DFT results

formula & symmetry & case & measured & theory & remark & result \\
\hline
Sr2Cu3Zn2 & C2/m & - & - & r2SCAN & - & unscreened Drude plasma frequency ħω_p 4.96 eV; unscreened plasma energy (minimum over polarisation directions) 3.36 eV; position of the lowest plasmon resonance 9.08 eV; −ε$_{1}$/ε$_{2}$ at 633 nm 1.0; α$_{s}$ (opaque sample) 33 %; daylight transmission at 10 nm thickness 46 % \\
Pm-3m ScPt(110) on Pm-3m HfRu(110) & - & - & - & r²SCAN+rVV10 & - & interfacial work of separation 4.04 J/m2; shortest nearest-neighbor distance across the interface 2.76 angstrom; Φ(ScPt) − Φ(HfRu) -0.794 eV \\
Nb4MoGaAl2 & I4/mcm & - & - & PBEsol with the coupling to phonons & - & γ 30.51 mJ/(mol K²) \\
Sr$_{2}$CdGeN & P2$_{1}$/m & -3% biaxial strain in the (001) plane & - & r2SCAN & - & longest center-to-vertex distance in the Cd coordination polyhedron 2.155 angstrom; lattice strain Δd/d$_{0}$ of the (001) planes 2.276 % \\
Y$_{2}$Pt$_{4}$Zn$_{3}$Al & P$\bar{4}$m2 & - & - & r2SCAN & - & ΔH$_{f}$ -0.93 eV per atom \\
ZrB$_{12}$ & Fm$\bar{3}$m & - & - & r2SCAN & - & averaged Zr self-IFC 102 N/m; averaged B self-IFC 338 N/m \\
VFe$_{2}$AlB$_{4}$ & Pmmm & - & - & r2SCAN & - & V 3d projected DOS at the Fermi level (states/eV per V atom) 0.61; Fe 3d projected DOS at the Fermi level (states/eV per Fe atom) 0.40; Al 3p projected DOS at the Fermi level (states/eV per Al atom) 0.060; B 2p projected DOS at the Fermi level (states/eV per B atom) 0.046 \\
LaZn3As3 & P63/mmc & - & - & r2SCAN & has imaginary modes; without LO-TO splitting & maximum zone-center phonon frequency (no LO-TO splitting) 248 cm-1 \\
TlOsH$_{2}$Br$_{8}$ & C2/m & Mössbauer signal from 189Os nuclei & - & r²SCAN+rVV10 & - & δ(Os) relative to the ¹⁸⁹Ir source 0.44 mm/s \\
RbCl2 & I4/mmm & +3% biaxial strain in the (110) plane & - & HSE06 & - & electron effective mass 1.51 m_e \\
Hf2MoRu & P4/mmm & - & - & PBEsol & - & density of states within about 0.2 eV of the Fermi energy 0.810 states/eV per atom; average band velocity magnitude at E$_{F}$ 5.108 10⁵ m/s; Hill-averaged shear modulus G$_{H}$ 83.62 GPa; VRH Young's modulus 219.1 GPa; C11 312.9 GPa; C12 146.6 GPa \\
a-Mo$_{0.34}$W$_{0.16}$Ti$_{0.1}$B$_{0.4}$ & - & - & - & r2SCAN & a learned potential made the glass; this method failed its lab check & thermal conductivity at 300 K 4.78 W/(m·K); κ$_{e}$ at 300 K 4.23 W/(m·K); lattice thermal conductivity at 300 K 0.56 W/(m·K) \\
ScAlO3 & R-3c & - & ScAlO3 (Pnma): volume 9.30 Å³/atom (283 K, diffraction) & r2SCAN & - & atomic volume 9.4 Å^3/atom \\
Sr$_{2}$Pd & Fm$\bar{3}$m & - & - & r2SCAN & doubtful: differences from other cells or methods may come from unequal k-meshes, smearings or other settings & coefficient of linear expansion at 300 K averaged over the three principal axes 18.67 ppm/°C; Grüneisen parameter at 300 K 1.397 \\
CeU$_{3}$Np$_{2}$S$_{6}$ & C2/m & - & - & r2SCAN & - & total DOS at the Fermi energy calculated with SOC 0.87 per eV per atom \\
Mg6SnAl & P4/mmm & - & - & SevenNet-0 (machine-learned potential) & - & atomic volume 21.9 Å^3/atom \\